Computed values

## LiMn2CuAs2 in P4/nmm, tetragonal
DFT-r2SCAN results
largest atomic magnetic moment: 3.86 μB
magnetisation μ_0M: 0.00 T
FM stabilisation energy against the most favourable competing order: -398 meV per magnetic atom

## Ca4Mn4ScO11 in P1
r2SCAN+U results
largest atomic magnetic moment: 4.14 μB
FM stabilisation energy against the most favourable competing order: -13 meV per magnetic atom

## Cs2MoI3Br3 in Amm2
r2SCAN+rVV10 results
largest atomic magnetic moment: 2.08 μB
magnetisation μ_0M: 0.00 T

## KVTe2 in P21/m, monoclinic
DFT-PBE results
largest atomic magnetic moment: 2.00 μB
magnetisation μ_0M: 0.20 T
FM stabilisation energy against the most favourable competing order: 0.0 meV per magnetic atom

## ferrous molybdate in I41/a, tetragonal
DFT-r2SCAN results
largest atomic magnetic moment: 3.50 μB
magnetisation μ_0M: 0.00 T
FM stabilisation energy against the most favourable competing order: -7 meV per magnetic atom

## GdRuGa3 in Pm-3m
DFT-r2SCAN results
largest atomic magnetic moment: 7.08 μB
unsigned degree of spin polarisation at E_F: 5 %
FM stabilisation energy against the most favourable competing order: -11 meV per magnetic atom

## MnFeSiO4 in Ima2, orthorhombic
r2SCAN+U results
largest atomic magnetic moment: 4.25 μB
magnetisation μ_0M: 0.00 T
FM stabilisation energy against the most favourable competing order: -39 meV per magnetic atom

## Mn2Ni6H in P-3m1
DFT-r2SCAN results
largest atomic magnetic moment: 3.61 μB
magnetisation μ_0M: 1.38 T
unsigned degree of spin polarisation at E_F: 49 %
FM stabilisation energy against the most favourable competing order: 61 meV per magnetic atom

## V3BrCl5 in Cm
DFT-r2SCAN results
largest atomic magnetic moment: 2.45 μB
magnetisation μ_0M: 0.00 T
FM stabilisation energy against the most favourable competing order: -12.8 meV per magnetic atom

## Li5Mn4O10 in C2, monoclinic
r2SCAN+U results
largest atomic magnetic moment: 3.23 μB
magnetisation μ_0M: 0.00 T
FM stabilisation energy against the most favourable competing order: -11 meV per magnetic atom

## Cs2YbHgF6 in Fm-3m
DFT-r2SCAN results
largest atomic magnetic moment: 0.80 μB

## CaMnBr4 in Fdd2, orthorhombic
r2SCAN+U results
largest atomic magnetic moment: 4.57 μB
magnetisation μ_0M: 0.00 T
FM stabilisation energy against the most favourable competing order: -11 meV per magnetic atom

## Fe3GaAs in P-6m2, hexagonal
DFT-PBE results
largest atomic magnetic moment: 2.30 μB
magnetisation μ_0M: 1.05 T
unsigned degree of spin polarisation at E_F: 33 %
FM stabilisation energy against the most favourable competing order: 67.5 meV per magnetic atom

## MnCoGa2 in P42/mnm
DFT-r2SCAN results
largest atomic magnetic moment: 3.85 μB
magnetisation μ_0M: 0.91 T
unsigned degree of spin polarisation at E_F: 10 %
FM stabilisation energy against the most favourable competing order: 11 meV per magnetic atom
expt.: MnCoGa2 (Fm-3m): saturation moment per atom 0.335 μB (5 K, magnetometry)

## Mn4Co4CuSn in R-3m, rhombohedral
DFT-PBE results
largest atomic magnetic moment: 3.07 μB
magnetisation μ_0M: 1.57 T
unsigned degree of spin polarisation at E_F: 25 %
FM stabilisation energy against the most favourable competing order: 49.8 meV per magnetic atom

## EuZnH4 in I41/a, tetragonal
DFT-r2SCAN results
largest atomic magnetic moment: 6.67 μB
magnetisation μ_0M: 1.16 T
FM stabilisation energy against the most favourable competing order: 7 meV per magnetic atom

## ramsdellite manganese(IV) oxide in Pnma, orthorhombic
DFT-PBE results
largest atomic magnetic moment: 2.29 μB
magnetisation μ_0M: 0.00 T
FM stabilisation energy against the most favourable competing order: -90.1 meV per magnetic atom
expt.: MnO2 (P42/mnm): ordered moment 2.34 μB (for Mn)

## MgFe6Ge6 in P6/mmm, hexagonal
DFT-r2SCAN results
largest atomic magnetic moment: 2.49 μB
magnetisation μ_0M: 0.00 T
unsigned degree of spin polarisation at E_F: 0.0 %
FM stabilisation energy against the most favourable competing order: -32 meV per magnetic atom
expt.: ordered moment 1.59 μB (for Fe, powder neutron diffraction)

## ordered W0.5Mo0.5F3 in Fm-3m, cubic
DFT-r2SCAN results
largest atomic magnetic moment: 1.64 μB
magnetisation μ_0M: 0.00 T
FM stabilisation energy against the most favourable competing order: -211 meV per magnetic atom

## PbNbS3 in Pc
DFT-r2SCAN results
largest atomic magnetic moment: 0.37 μB
magnetisation μ_0M: 0.00 T
unsigned degree of spin polarisation at E_F: 0.0 %
FM stabilisation energy against the most favourable competing order: -14 meV per magnetic atom

## LiMn2Se2S in Cmc21
DFT-r2SCAN results
largest atomic magnetic moment: 3.99 μB
magnetisation μ_0M: 0.75 T
unsigned degree of spin polarisation at E_F: 100 %
FM stabilisation energy against the most favourable competing order: 9.3 meV per magnetic atom

## CsRbPd2F6 in P4/mmm, tetragonal
r2SCAN+rVV10 results
largest atomic magnetic moment: 1.21 μB
magnetisation μ_0M: 0.00 T
FM stabilisation energy against the most favourable competing order: -386 meV per magnetic atom

## Y5Fe2Te2 in Cmcm, orthorhombic
DFT-r2SCAN results
largest atomic magnetic moment: 2.37 μB
magnetisation μ_0M: 0.00 T
unsigned degree of spin polarisation at E_F: 0.0 %
FM stabilisation energy against the most favourable competing order: -11 meV per magnetic atom

## Mn3S14 in P-1, triclinic
DFT-PBE results
largest atomic magnetic moment: 2.59 μB
magnetisation μ_0M: 0.00 T
unsigned degree of spin polarisation at E_F: 0.0 %
FM stabilisation energy against the most favourable competing order: -38 meV per magnetic atom